According to r2SCAN with HSE06 band edges, an Al_{Si} center in CaMg3SiN4 in I4_1/a (remark: further charges may be stable) has a ZPL position for electron capture by a center of charge 0 of 2.90 eV, a relaxation energy for electron capture in charge state 0 of 0.63 eV, a ⟨ħω⟩ (e⁻ capture, initial q = 0) of 64 meV, a lower limit of the Huang-Rhys parameter for electron capture at q = 0 of 9.8, a classical barrier for nonradiative electron capture in the 0 charge state of 2.04 eV and an Eem (radiative e⁻ capture, initial charge 0) of 2.27 eV.

According to PET-MAD-S 1.6 (machine-learned potential), GeTe in P6_3/mmc has a G_VRH of 37.43 GPa, an E_VRH of 88.99 GPa, a C11 of 80.84 GPa, a C12 of 26.84 GPa, a C13 of 31.03 GPa and a C33 of 90.57 GPa. Experimentally, GeTe (R3m) has a shear modulus of 20 GPa (resonant ultrasound spectroscopy at room temperature) and a Young's modulus of 50.9 GPa (resonant ultrasound spectroscopy at room temperature).

At the r2SCAN+D3(BJ) level, orthorhombic-II ZrO2 shows a minimum optical phonon frequency ω_min at the Γ point (imaginary modes negative) of 115.8 1/cm, a one-third of the trace of the high-frequency dielectric tensor of 5.759 and a n_avg (long-wavelength limit, mean over directions) of 2.400. Experimentally, ZrO2 (phase not stated) has an electronic permittivity of 4.8 (from refractive index squared) and a refractive index of 2.1 (at 633 nm).

According to BEEF-vdW, Ni2AuCd in P4/mmm ([100] axis strained by +1%, remaining dimensions unchanged) has a minimum optical phonon frequency ω_min at the Γ point (imaginary modes negative) of 71.53 1/cm.

According to r²SCAN, BaPbTa2O6 in P4/mmm (biaxial ε∥ = +1%, (001) plane) has a (001) out-of-plane strain of -0.610 %.

At the r2SCAN with HSE06 band edges level, a v_{O} center in Y4Al2O9 in P2_1/c (reduced coordinates (0.32, 0.72, 0.38), position 4e) (remark: further charges may be stable) shows an ε(2+/0) − Ev of 3.84 eV and an Ec − ε(2+/0) of 2.28 eV.

According to r2SCAN+rVV10, Tl3TaS4 in I-43m has a single-crystal elastic constant C11 of 58.3 GPa, a single-crystal elastic constant C12 of 12.4 GPa and a single-crystal elastic constant C44 of 2.2 GPa.

At the Boltzmann equation in r2SCAN, with Mg's mass set to 112.4 level, clinopyroxene MgGeO3 in C2/c (temperature: 300, mass of: Mg, mass: 112.4) shows a directionally averaged κL at room temperature from the r2SCAN phonon BTE with one element's mass altered of 9.21 W/m-K, a largest eigenvalue of κ_lat (r2SCAN, phonon BTE, T = 300 K, one element's mass altered) of 11.43 W/m-K, a κ_lat along the lowest-conductivity axis (T = 300 K, BTE, r²SCAN, mass of one atomic species changed) of 7.42 W/m-K, a r2SCAN-BTE phonon thermal conductivity anisotropy factor (highest/lowest direction) at room temperature after changing the atomic mass of one element of 1.54, a κ_lat (avg., isotopically pure, 300 K, r2SCAN-BTE, mass of one element modified) of 9.44 W/m-K and a r²SCAN BTE mode-averaged phonon linewidth normalized by frequency at room temperature with mass substitution on one element of 1.40 %.

According to r²SCAN, Y5ScAg4 in P4/mmm has a rigidity modulus of 30.8 GPa, an elastic modulus of 79.6 GPa, a Poisson ratio (ν) of 0.29, a density of 6.10 g/cm3, a bulk modulus of elasticity of 64.6 GPa and an A^U of 0.11.

At the r²SCAN level, W3B2 in Immm shows a real part of the dielectric constant at a wavelength of 633 nm of 1.7 and an imaginary dielectric function ε2(633 nm) of 28.

At the r²SCAN level, Cm2Rh3Cu in R-3m shows a formation energy with SOC of -0.622 eV/atom and a N(EF) with SOC of 0.79 per eV per atom.

According to r²SCAN, CaRuGa2 in Cmcm has a formation enthalpy of -0.42 eV/atom.